Computed values

Q: What does r²SCAN give for DyAlO3 (dysprosium aluminate) (Pnma, #62)?
A: The strongest Raman line is 348 cm-1 and the mean electronic permittivity is 3.86.

Task: estimate the r²SCAN+rVV10 and r²SCAN result for the magnesium gallium selenide Mg3Ga2Se6 (R3, #146).
Answer: strongest Raman line 111 cm-1, strongest Raman line percent of area 51, strongest Raman line efficiency 930 ×10⁻⁹ per cm per sr, total Raman efficiency 1800 ×10⁻⁹ per cm per sr and mean electronic permittivity 5.23

Q: What does r²SCAN give for AlPO4 (aluminum phosphate) (C2, #5)?
A: The strongest Raman line is 286 cm-1, the strongest Raman line percent of area is 8, the strongest Raman line efficiency is 4.8 ×10⁻⁹ per cm per sr, the total Raman efficiency is 61 ×10⁻⁹ per cm per sr and the mean electronic permittivity is 2.02.
When AlPO4 (P3221) is measured, the electronic permittivity is 2.32 (in the basal plane, optical value quoted from Weber's handbook).

Q: What does r²SCAN give for the silver bismuth molybdenum oxide AgBiMo2O8 (I-4, #82)?
A: The strongest Raman line is 870 cm-1, the strongest Raman line percent of area is 23, the strongest Raman line efficiency is 1300 ×10⁻⁹ per cm per sr, the total Raman efficiency is 5700 ×10⁻⁹ per cm per sr and the mean electronic permittivity is 5.51.

Task: estimate the r²SCAN result for ordered In0.25Ga0.75N (P3m1, #156).
Answer: strongest Raman line 725 cm-1, strongest Raman line percent of area 38, strongest Raman line efficiency 450 ×10⁻⁹ per cm per sr, total Raman efficiency 1200 ×10⁻⁹ per cm per sr and mean electronic permittivity 6.13

Task: estimate the r²SCAN result for monoclinic perovskite bismuth scandate.
Answer: strongest Raman line 400 cm-1, strongest Raman line percent of area 23, strongest Raman line efficiency 480 ×10⁻⁹ per cm per sr, total Raman efficiency 2000 ×10⁻⁹ per cm per sr and mean electronic permittivity 5.27